First-principles data

Task: estimate the TASK result for the scandium indium selenide ScInSe2 in P63/mmc.
Answer: direction-averaged hole mass mh (harmonic mean) 0.243 m0

Task: estimate the r²SCAN+rVV10 with HSE06 band edges result for V on Ga's site in AgGaSiSe4 in I-4.
Answer: charge-state transition level (0/+1) referenced to the VBM 0.49 eV, charge-state transition level (0/+1) under the CBM 2.15 eV, charge-state transition level (−1/0) referenced to the VBM 1.77 eV and charge-state transition level (−1/0) under the CBM 0.87 eV

Q: What does PET-OMat-S (machine-learned potential) give for intermetallic V2Cr3 in I4/mmm ((001) biaxial strain, ε = -3%)?
A: The mean atomic volume is 11.7 A^3/atom.

Q: What does HSE06 hybrid DFT give for ZnNaKP2O7 in P21/c?
A: The calculated energy gap is 6.26 eV.

Task: estimate the PET-OMat-S (machine-learned potential) result for intermetallic ScPd2Al3 in P6/mmm.
Answer: lowest optical phonon frequency at Γ (imaginary shown as negative) -70.56 1/cm

Q: What does r²SCAN+U give for VZnSiO5 in P-1?
A: The bulk modulus is 134 GPa.

Q: What does MACE-MPA-0 (machine-learned potential) give for the lanthanum copper gallium antimonide La2CuGaSb in P4/mmm?
A: The mean atomic volume is 28.2 A^3/atom.

Q: What does r2SCAN meta-GGA give for TiZrSbAs in P-6m2?
A: The L* (CIELAB colour) is 75, the CIELAB a* (+ red, − green) is 0.00, the CIELAB b* is 1 and the chroma in the CIE L*a*b* colour space is 1.

Task: estimate the r2SCAN meta-GGA result for copper bismuth oxide in I4cm (300 K).
Answer: lattice contribution to the thermal conductivity parallel to a 5.3 W/m·K, κph ∥ b 5.3 W/m·K and lattice thermal conductivity along the c axis 6.4 W/m·K

Task: estimate the r²SCAN+rVV10 result for SrHfSb2 in R-3m.
Answer: shear modulus μ 34.9 GPa, E 87.4 GPa, Poisson ratio (ν) 0.25, calculated density 7.14 g/cm^3, modulus of hydrostatic compression 58.8 GPa and A^U 1.6

Q: What does r²SCAN+rVV10 give for the (11-22) facet of PtRh3Y3LaSbTe3 in P63mc?
A: The surface formation energy is 1.26 J/m2.

Q: What does r²SCAN+rVV10 give for Sn21Au21Pt4Sc25Sb4 in R3m?
A: The formation enthalpy is -0.92 eV atom⁻¹.

Q: What does r2SCAN meta-GGA give for the magnesium titanium tantalum nitride Mg4TiTa3N8 in R-3m (remark: metallic, and in good metals electrons carry most of the heat)?
A: The ratio of bulk to shear moduli (K/G) is 1.38, the compressional wave velocity is 7.46 km/s, the vt is 4.53 km/s, the mean sound speed is 5.01 km/s, the Debye characteristic temperature is 687 K and the minimum lattice thermal conductivity is 2.0 W/m·K.

Q: What does r2SCAN meta-GGA give for intermetallic Y4Cu2ZnGa in R-3m?
A: The elastic tensor component C11 is 125 GPa, the elastic tensor component C12 is 47.1 GPa, the elastic tensor component C13 is 43.2 GPa, the elastic tensor component C33 is 122 GPa, the elastic tensor component C44 is 34.3 GPa and the elastic tensor component C14 is -6.6 GPa.

Q: What does HSE06 hybrid DFT give for the gallium aluminum antimonide GaAl2Sb3 in Cc?
A: The high-frequency dielectric constant ε∞ is 11.0, the refractive index is 3.32, the birefringence magnitude is 0.006, the normal-incidence reflectance below the band gap is 0.288 and the electronic polarizability is 31.9 Å³ per formula unit.

Q: What does HISS give for the (11-20) facet of intermetallic Ba2MgAu in R3m (slab thickness = 14.2 Å)?
A: The near-Fermi-level density of states (DOS, window half-width ≈ 0.2 eV) is 0.750 states/eV per atom.

Q: What does r2SCAN meta-GGA give for intermetallic La3Ga in Pm-3m (remark: metallic, and in good metals electrons carry most of the heat)?
A: The ratio of bulk to shear moduli (K/G) is 2.45, the compressional wave velocity is 3.08 km/s, the vt is 1.58 km/s, the mean sound speed is 1.77 km/s, the Debye characteristic temperature is 170 K and the minimum lattice thermal conductivity is 0.36 W/m·K.

Q: What does r2SCAN meta-GGA give for Ti-vacancy-assisted migration of Ti-site Co in C54 titanium disilicide (remark: The search reached its limit of time before it had tried every likely hop, so a lower path is likelier than usual)?
A: The migration energy along [1 -1 0] is 4.12 eV, the highest saddle-point energy for solute jumps is 3.37 eV and the Em (3D, upper bound) is 4.15 eV.

Task: estimate the r2SCAN meta-GGA result for BaMgCuGe2 in I-4m2.
Answer: reflectivity at 450 nm 44 %, reflectivity at 550 nm 45 %, reflectivity at 633 nm 44 % and reflectivity at 650 nm 44 %

Q: What does r²SCAN+rVV10 shifted to the HSE06 gap give for C5H7N9 in Pc?
A: The threshold energy for direct absorption of 1 per micrometer is 4.96 eV, the calculated blueshift of the absorption onset from the bandgap is 0.21 eV, the threshold energy for direct absorption of 10 per micrometer is 5.20 eV, the direct contribution to the absorption coefficient at 589 nm is 0.00 per μm and the theoretical maximum power conversion efficiency of a 0.5 μm thick solar cell from direct absorption is 0.0 %.

Q: What does r2SCAN meta-GGA give for intermetallic Sr5In6 in P-6m2?
A: The optical absorption per unit volume of a small spherical particle in water between 400 and 700 nm is 22 μm²/μm³ and the optical absorption per unit volume of a small spherical particle in water between 700 and 1350 nm is 5.8 μm²/μm³.

Q: What does r2SCAN meta-GGA give for BiMg2O6P in Pnma?
A: The mean onsite force constant of the bismuth atoms is 257 N/m, the mean onsite force constant of the magnesium atoms is 177 N/m, the mean onsite force constant of the phosphorus atoms is 1013 N/m and the mean onsite force constant of the oxygen atoms is 293 N/m.

Task: estimate the HSE06+D3(BJ) result for a neutral S-on-Se antisite (site 3 of 4) in Ga3In5Se4S4 in P1 (32-atom host supercell).
Answer: calculated largest energy gap near the Fermi level 1.636 eV and calculated gap between the highest occupied and lowest unoccupied levels 1.636 eV

Q: What does r²SCAN+rVV10 with HSE06 band edges give for cadmium(0001) bonded to titanium dioxide (101) (anatase type)?
A: The ΦBn is 0.17 eV.

Q: What does HISS give for intermetallic Rh3Ni3Ru2Al8 in P4/mmm ((001) biaxial strain, ε = +1%)?
A: The calculated energy gap is 0.00 eV.

In the lab, MoS2 (P63/mmc) shows an electronic permittivity of 15.2 (single crystal, in the basal plane, oscillator fit to polarized infrared reflectance).
Task: estimate the r²SCAN+rVV10 and r²SCAN result for molybdenum disulphide in P-6m2.
Answer: centre wavenumber of the strongest Raman band 385 1/cm, area percentage of the strongest Raman peak 69, Raman efficiency (strongest line) 1700 ×10⁻⁹ per cm per sr, summed Raman efficiency ΣS_i (all peaks) 2400 ×10⁻⁹ per cm per sr and Tr(ε∞)/3 10.25

Task: estimate the r²SCAN+rVV10 result for the tantalum nickel telluride TaNiTe5 in Cmcm.
Answer: Δa/a0 in percent at a ΔV/V0 of 1% 0.18, Δb/b (%) per 1% ΔV/V 0.73 and axial strain εc (%) at a volume strain of 1% 0.09

Q: What does r²SCAN with HSE06 band edges give for the sodium/boron arsenide (110) metal-semiconductor junction (remark: this method failed a lab check: a barrier's change between two contacts on one III–V crystal; this method failed a lab check: a barrier's change between two nitrides or other such compounds on Si or Ge)?
A: The ΦBn is 1.29 eV and the ΦBp is 0.48 eV.

Q: What does r²SCAN+rVV10 give for the francium rhodium selenide Fr2Rh3Se4 in Fmmm?
A: The electron occupation of the 4d subshell per rhodium atom is 8.1, the DOS-weighted average of E − E_VBM over occupied Rh 4d states is -2.09 eV, the electron occupation of the 4p subshell per selenium atom is 4.5 and the DOS-weighted average of E − E_VBM over occupied Se 4p states is -3.22 eV.

Q: What does r2SCAN meta-GGA give for the sodium lithium gold selenide Na2LiAuSe2 in Ibam?
A: The effective hole mass parallel to a is 0.97 m0, the hole eff. mass (b direction) is 2.3 m0 and the c-axis hole effective mass is 3.5 m0.

Q: What does r2SCAN meta-GGA give for the (2 0 1) facet of niobium technetium nickel boride Nb5TcNi2B6 in Cm (spin-restricted)?
A: The surface formation energy is 3.33 J/m2.

Task: estimate the r2SCAN meta-GGA result for La3SiN4F in Pnma.
Answer: average La Bader charge 1.96 e, average Si Bader charge 3.10 e, average N Bader charge -2.03 e and average F Bader charge -0.85 e